DFT results

formula, symmetry, case, method, result, expt.
sulvanite Cu₃VS₄, -, "point defect Sᵢ, in the growth regime where the defect forms most readily", r2SCAN with HSE06 band edges, formation energy E_f of the defect with charge +1 for a Fermi level at the top of the valence band 1.50 eV; formation energy E_f of the defect with charge 0 for a Fermi level at the top of the valence band 1.84 eV; formation energy E_f of the defect with charge -1 for a Fermi level at the top of the valence band 3.48 eV, -
CsAgZn₂Cl₆, "C2/c, No. 15", -, r2SCAN+rVV10 shifted to the HSE06 gap, static refractive index n(0) 1.74; high-frequency dielectric constant 3.02; refractive index at 589 nm 1.77; birefringence Δn at long wavelengths 0.032; optical anisotropy Δn (589 nm) 0.035; V_d 40, -
Ti₂Nb₂O₉, "Pmmn, No. 59", -, hybrid DFT (HSE06), computed energy band gap 4.24 eV, -
Ca3PuTi4O12, Pm, -, hybrid DFT (HSE06), computed E_g (one spin channel) 4.47 eV, -
HfF4, C2/c, -, DFT (r2SCAN), bulk modulus 149 GPa, -
cubic GaN, -, uniaxial strain ε = +3% along [111], DFT (r2SCAN), average volume per atom 11.7 Å^3/atom, unstrained GaN (P63mc): volume 11.52 Å³/atom (diffraction)
FeMoCo₁₆, "C2/m, No. 12", -, r2SCAN+rVV10, electronic density of states near the Fermi level (within about 0.4 eV) 0.852 states/eV per atom; spin polarisation of the electronic states near the Fermi level -46.19 %; largest local magnetic moment (spin contribution) 2.992 μ_B, -
Li2MgCuF6, P4/mmm, -, r2SCAN+D3(BJ), ρ 3.075 g/cm3; mean nearest-neighbour distance 2.087 angstrom; a 3.890 angstrom; lattice constant c 7.697 angstrom; mean distance between the copper site and the 4 closest atoms 1.941 angstrom, -